DFT results

r2SCAN gives Li2In3 (P4/mbm, no. 127) a formation energy of -0.19 eV per atom. r2SCAN+rVV10 gives PdTe4Se3 (R-3m, no. 166) a formation energy of -0.05 eV per atom. r2SCAN gives filled skutterudite CaFe4Sb12 a formation energy of -0.08 eV per atom. r2SCAN+rVV10 predicts that BaMg2Bi2 (P-3m1, no. 164) has a formation energy of -0.79 eV per atom. r2SCAN predicts that CsCuSe (Cmcm, no. 63) has a formation energy of -0.79 eV per atom. r2SCAN gives Ac2Ti2O7 (Fd-3m) a formation energy of -3.49 eV per atom. r2SCAN predicts that CoSn2 (cobalt distannide) (Fm-3m, no. 225) has a formation energy of 0.06 eV per atom. r2SCAN gives BaIrF6 (barium hexafluoroiridate(IV)) (R-3, no. 148) a formation energy of -2.73 eV per atom. r2SCAN+rVV10 gives UTeO5 (Imma) a formation energy of -2.24 eV per atom. Measurements on UTeO5 (Pbcm) find a formation enthalpy of -1605 kJ/mol (298.15 K, National Bureau of Standards evaluation of thermochemical measurements). r2SCAN predicts that SrCu2GeAs (I4mm, no. 107) has a formation energy of -0.52 eV per atom. LDA predicts that scheelite-type barium tungsten oxide has a formation energy of -2.95 eV per atom. In the lab, it shows a formation enthalpy of -402 kcal/mol (298 K). r2SCAN gives indium(II) telluride-II a formation energy of -0.39 eV per atom. Experiment gives InTe (I4/mcm) a formation enthalpy of -17.2 kcal/mol (298 K).